{"compound": "HfTa₂B₇", "space_group": "No. 2", "method": "r2SCAN", "density [g cm⁻³]": 10.66, "atomisation energy per atom [eV/atom]": 7.33, "total DOS at the Fermi energy [per eV per atom]": 0.10}
{"compound": "Tl2PbHfSe4", "space_group": "C2/c", "method": "G₀W₀@r²SCAN (with r²SCAN's spin-orbit coupling added)", "computed direct bandgap Eg,dir (G0W0 with SOC) [eV]": 2.10, "lowest direct bandgap relative to the fundamental bandgap (one-shot GW with spin-orbit interaction) [eV]": 1.04}
{"compound": "Rb₃NiO₄", "space_group": "No. 121", "method": "r2SCAN", "highest magnetic moment on any atom [μ_B]": 2.13, "volume magnetization μ0M [T]": 0.00, "ferromagnetic stabilization energy relative to the lowest competing magnetic order [meV per magnetic atom]": -2}
{"compound": "LiYPt₂", "space_group": "No. 225", "method": "PBEsol", "enthalpy of formation [eV/atom]": -0.83}
{"compound": "chalcopyrite AgFeSe₂", "space_group": "No. 122", "method": "r2SCAN", "m*_DOS,e [m_0]": 1.63, "electron effective mass in the lightest direction [m_0]": 1.19, "m*e along the heaviest axis [m_0]": 1.98, "CB to CB+1 separation ΔE at the CBM k-point [eV]": 0.18, "density of states effective mass of holes mdh [m_0]": 1.23, "minimum eigenvalue of the hole effective-mass tensor [m_0]": 0.74}
{"compound": "wurtzite BP", "method": "r²SCAN+rVV10", "CBM effective mass [m_0]": 0.33, "experimental value": "BP (zincblende, F-43m): electron mass = 0.67 m_e (300 K)"}
{"compound": "Sr₃SnTe₄", "space_group": "No. 221", "method": "r2SCAN", "remark": "doubtful: the cell and its end members may not have kept one structure", "mixing energy relative to SnTe and SrTe in the Fm-3m structure [meV per atom]": 30.02}
{"compound": "zinc-blende ZnTe", "system": "under 3 GPa", "method": "PBEsol", "lattice parameter a [angstrom]": 5.964, "density [g cm⁻³]": 6.041, "mean NN distance [angstrom]": 2.583, "minimum first-shell distance around Te [angstrom]": 2.583, "d_max from Te to its first coordination shell [angstrom]": 2.583, "dilatation ΔV/V [%]": -5.060, "experimental value": "ZnTe (cubic, F-43m) at ambient pressure: density = 5.51 g/cm³ (298 K); ZnTe (zincblende, F-43m) at ambient pressure: a = 6.09 Å (300 K)"}
{"compound": "SrI₂", "space_group": "No. 62", "method": "HSE06", "computed minimum direct band gap [eV]": 4.70}
{"compound": "dolomite-type BaTi(BO₃)₂", "space_group": "No. 148", "method": "HSE06", "average volume per atom [Å3/atom]": 12.1, "experimental value": "volume = 11.92 Å³/atom (diffraction)"}
{"compound": "Li₂TaOsO₆", "space_group": "No. 146", "method": "LAK", "highest spin moment of any atom [μ_B]": 2.276}
{"compound": "Ga5As4Sb", "space_group": "Cm", "system": "(010) surface, 4.1 Å film", "method": "PBEsol", "mean NN distance [angstrom]": 2.422, "z_max − z_min of the slab's atomic positions [angstrom]": 3.115, "smallest interatomic separation [angstrom]": 2.396}
{"compound": "zinc-blende HgSe", "space_group": "No. 216", "system": "under 8 GPa", "method": "Stillinger-Weber (force field)", "average volume per atom [Å3/atom]": 24.8, "experimental value": "HgSe (F-43m) at ambient pressure: volume = 28.07 Å³/atom (diffraction)"}
{"compound": "LiZn7", "space_group": "Fm-3m", "method": "r2SCAN", "density [g cm⁻³]": 6.86, "energy relative to the most stable decomposition products [meV per atom]": 70, "atomisation energy per atom [eV/atom]": 1.52, "total DOS at the Fermi energy [per eV per atom]": 0.25}
{"compound": "Ra2PdH4", "space_group": "Cmc21", "method": "r2SCAN", "density [g cm⁻³]": 6.72, "atomisation energy per atom [eV/atom]": 2.79}
{"compound": "AgPbBiTe3", "space_group": "Imm2", "method": "r²SCAN+rVV10", "density [g cm⁻³]": 8.16, "atomisation energy per atom [eV/atom]": 2.97, "total DOS at the Fermi energy [per eV per atom]": 0.057}
{"compound": "pyrochlore AgSbO₃", "method": "G₀W₀@HSE06", "lowest direct HSE06+G0W0 bandgap [eV]": 3.08, "excess of the smallest direct quasiparticle bandgap over the fundamental one in one-shot GW from HSE06 [eV]": 0.03, "experimental value": "band gap = 2.3 eV (powder, spectroscopic ellipsometry)"}
{"compound": "CaBr₂O₄", "space_group": "No. 12", "system": "gap: HSE06, wavelength: 589, thickness: 500", "method": "r²SCAN with independent particles and HSE06's gap, at long wavelengths", "independent-particle refractive index in the long-wavelength limit": 2.00, "independent-particle birefringence Δn in the long-wavelength limit": 0.570}
{"compound": "UIrCP", "space_group": "No. 129", "method": "r2SCAN", "highest magnetic moment on any atom [μ_B]": 0.85, "volume magnetization μ0M [T]": 0.00, "absolute DOS spin polarization at EF [%]": 0.0, "ferromagnetic stabilization energy relative to the lowest competing magnetic order [meV per magnetic atom]": -6}
{"compound": "SrSnS₃", "space_group": "No. 62", "method": "r²SCAN+rVV10, averaged at 300 K", "avg. mh* [m_0]": 1.02}
{"compound": "CaZn2As2", "space_group": "P-3m1", "system": "at 2 GPa", "method": "PBEsol", "lattice parameter a [angstrom]": 4.090, "cell parameter along the c axis [angstrom]": 6.831, "density [g cm⁻³]": 5.382, "mean NN distance [angstrom]": 2.576, "minimum first-shell distance around Ca [angstrom]": 2.936, "d_max from Ca to its first coordination shell [angstrom]": 2.936, "experimental value": "CaZn2As2 (CaAl2Si2 type, P-3m1) at ambient pressure: density = 5.06 g/cm³ (X-ray density, X-ray diffraction); CaZn2As2 (P-3m1) at ambient pressure: a = 4.162, c = 7.01 Å (diffraction)"}
{"compound": "YAg₂Cd", "space_group": "No. 225", "method": "r2SCAN", "magnetic moment [μB per atom]": 0.00}
{"compound": "Na₂MnI₄", "space_group": "No. 55", "method": "r²SCAN+U+rVV10", "magnetic moment [μB per atom]": 0.00}
{"compound": "WMoSe₄", "space_group": "No. 187", "method": "HSE06", "computed energy band gap [eV]": 1.53, "experimental value": "Mo0.5W0.5Se2 (monolayer, P63/mmc): optical gap = 1.57 eV (monolayer, 300 K, photoluminescence)"}